First-principles data

formula, symmetry, case, functional, remark, result, expt.
K2RhO2F, P-3m1, -, B3LYP, -, theoretical E_g^dir 3.968 eV, -
FeCo(110) (Pm-3m)/chromium tetraboride (100) (Pnnm), -, -, r2SCAN+rVV10, -, work of separation W_sep 5.21 J/m^2; minimum atom–atom distance between film and substrate 1.94 Å; contact potential difference V_CPD 0.543 eV, -
tavorite-type LiNi(SO4)F, -, -, r2SCAN+U, -, one-dimensional r.m.s. amplitude of vibration of lithium atoms at 298 K 0.141 Å; one-dimensional r.m.s. amplitude of vibration of nickel atoms at 298 K 0.086 Å; one-dimensional r.m.s. amplitude of vibration of sulfur atoms at 298 K 0.084 Å; one-dimensional r.m.s. amplitude of vibration of oxygen atoms at 298 K 0.109 Å; one-dimensional r.m.s. amplitude of vibration of fluorine atoms at 298 K 0.103 Å, -
NbCo, Pnma, -, HSE06, doubtful: it includes the strain energy of another functional's geometry, formation energy from the elements 0.1 eV atom⁻¹, -
CoPt, P4/nmm, "(101)-oriented surface, slab thickness = 10.0 Å", PET-OMat-S (machine-learned potential), -, surface energy γ 1.9 J/m^2, -
hexagonal La2O3, P-3m1, N on O's site next to Si on La's site, r²SCAN, N_O–Si_La(+5) may not be converged, metastable (4+/5+) CTL above the VBM 1.04 eV, -
WS2, P-6m2, -, HSE06+D3, -, theoretical E_g^dir 2.407 eV; harmonic mean of the directional hole effective masses 0.811 m_e, "WS2 (P63/mmc): smallest direct gap 2.0 eV (300 K, A exciton transition energy, exciton binding not added); WS2 (single layer, P63/mmc): hole mass 0.4 m_e (monolayer, film, 110 K, ARPES)"
ZrTa2Fe3, P4/mmm, no spin, r²SCAN, -, cell volume per atom 15 Å^3/atom, -
Pt2PdCu3, P4/mmm, -, EAM (force field), doubtful: it relaxed to a cell whose proportions differ from the given one's by over 8%, min. optical phonon freq. at Γ (imag. as negative) 61.21 1/cm, -
CaY2S4, Pnma, vacant Ca site (Va_Ca), HSE06, further charges may be stable, (0/2+) CTL above the VBM 0.64 eV; (0/2+) CTL below the CBM 1.82 eV; (2-/0) CTL above the VBM 0.66 eV; (2-/0) CTL below the CBM 1.81 eV, -
GeSi5C5Sn, P3m1, -, PET-MAD-S 1.6 (machine-learned potential), -, min. optical phonon freq. at Γ (imag. as negative) 80.13 1/cm, -
rock-salt GeC, Fm-3m, -, PBEsol, -, cell volume per atom 10 Å^3/atom, -
CrTi2ZrN4, I4/mmm, "neutral Cr vacancy, 32-atom cell", PBEsol+DMFT, -, largest lasting magnetic moment of any d shell in the paramagnetic regime 2.849 μB; largest instantaneous d-shell moment m_inst 3.131 μB, -
CuSeO4·H2O, P-1, -, r²SCAN, -, maximum phonon frequency 3567 1/cm; highest Γ-point LO phonon wavenumber 3567 1/cm; ⟨ω_ph⟩ 682 1/cm; θ_D (from mean phonon frequency) 1308 K; largest frequency gap in the phonon band structure 1656 1/cm; zero-point energy (ZPE) 126.8 meV per atom, -
BaMgAg2, R-3m, -, PET-OMat-S (machine-learned potential), -, min. optical phonon freq. at Γ (imag. as negative) 61.40 1/cm, -
RbAlF4, P4/mmm, -, PET-MAD-S 1.6 (machine-learned potential), -, cell volume per atom 14 Å^3/atom, volume 14.07 Å³/atom (diffraction)
LaH2I, P-3m1, -, rVV10, -, incompressibility 35 GPa, -
B4C, Cm, -, r2SCAN+rVV10, -, magnetic moment 0.0 μ_B/atom, -
BaLa2Se4, I-42d, electrons in the conduction band, r2SCAN with spin–orbit coupling, -, thermoelectric power (TEP) at 900 K with doping of 1e+18 per cubic centimetre -760 μV/K; thermoelectric power (TEP) at 900 K with doping of 1e+19 per cubic centimetre -562 μV/K; thermoelectric power (TEP) at 900 K with doping of 1e+20 per cubic centimetre -367 μV/K; thermoelectric power (TEP) at 900 K with doping of 1e+21 per cubic centimetre -190 μV/K, -
La3In4Ge, I4/mcm, -, r²SCAN, -, a-axis resistivity at 300 K 160 μΩ cm; resistivity ρ_c at T = 300 K 160 μΩ cm, -
1T-HfSe2, -, +3.6% [1-100]/[11-20] shear strain, rev-vdW-DF2, without LO-TO splitting, highest Γ-point phonon frequency 215 1/cm, -
CsAlP2Se7, C2, -, r2SCAN+rVV10 shifted to the HSE06 gap, -, long-wavelength refractive index 2.43; electronic dielectric constant 5.93; n at 589 nm 2.66; birefringence Δn at long wavelengths 0.240; birefringence at 589 nm 0.383; threshold energy for direct absorption of 1 per micrometer 2.49 eV, -
MgAg2Al2, C2/m, under an applied pressure of 1.5 GPa, PBEsol, without LO-TO splitting, highest Γ-point phonon frequency 350 1/cm, -
AgCuCdSiSe4, I-4, -, r²SCAN, -, conduction-band effective mass 0.12 m_e, -
alpha-quartz SiO2, P3221, Ga on Si's site next to Ga on Si's site, PBE0, the host may rearrange around Ga_Si–Ga_Si(+1), (0/+) CTL above the VBM 0.66 eV, -
BaFeSn2F8, P-1, -, r2SCAN+U, -, incompressibility 45 GPa, -
Cs4TlBr5, I4, -, LDA, -, Voigt–Reuss–Hill shear modulus 8.44 GPa; E_Hill 22.44 GPa; second-order elastic constant C11 47.83 GPa; second-order elastic constant C12 13.70 GPa; second-order elastic constant C13 6.98 GPa, -
ZnBe3Te4, P-43m, vacant Te site (Va_Te), r2SCAN with HSE06 band edges, further charges may be stable, ZPL (e⁻ capture at q = +2) 1.51 eV; lattice relaxation energy for electron capture by the +2 charge state 0.44 eV; average phonon energy for electron capture in charge state +2 16 meV; lower bound on the Huang–Rhys factor S for electron capture in charge state +2 28.1; classical CC-diagram barrier to nonradiative electron trapping by a defect of charge +2 0.65 eV; peak emission energy E_em for electron capture at charge +2 (if radiative) 1.07 eV, -
SnGe5Pb2, Cmm2, -, LDA, -, DOS within ~0.2 eV of E_F 0.084 states/eV per atom, -
Cd2ZnSe3, I-4m2, -, r2SCAN0, -, theoretical E_g^dir 2.599 eV, "Cd2ZnSe3 (alloy, P63mc): band gap 1.99 eV (295 K, photoluminescence)"
NbPtSe4, Cm, -, r2SCAN+rVV10, -, shortest Nb–Se bond length 2.46 Å; shortest Pt–Se bond length 2.52 Å, -
Zr3ScS4, Pm-3m, -, AM05, -, theoretical band gap 0.0 eV, -